First-principles data

| Compound | Space group | Case | Method | Remark | Result | measured |
|---|---|---|---|---|---|---|
| orthorhombic barium bromide | Pnma | - | the RPA on formation and cohesion (on r2SCAN's orbitals) | - | cohesive energy in the random-phase approximation 3.95 eV per atom; E_f (RPA) -2.57 eV per atom | cohesive energy 4.04 eV per atom (heats of formation), formation enthalpy -757.2 kJ/mol, or -2.616 eV/atom (quoted from a thermochemical compilation) |
| trigonal Zn₂Au₂Pb₃P₄ | P-3m1 | - | DFT-PBEsol | - | calculated E_g 0.00 eV | - |
| monoclinic bismuth pyrotitanate (Bi₂Ti₂O₇) | C2/m | Va(O), 8j position, fractional coordinates 0.23, 0.33, 0.74, at the defect's most favourable allowed chemical potentials | r2SCAN with HSE06 band edges | further charges may be stable | formation energy E_f of the defect with charge +2 for a Fermi level at the top of the valence band -3.39 eV; formation energy E_f of the defect with charge 0 for a Fermi level at the top of the valence band 2.38 eV; formation energy E_f of the defect with charge -1 for a Fermi level at the top of the valence band 5.66 eV; formation energy E_f of the defect with charge -2 for a Fermi level at the top of the valence band 9.19 eV | - |
| CaO2 | C2/c | - | SOGGA11-X | - | average volume per atom 12.5 Å^3/atom | - |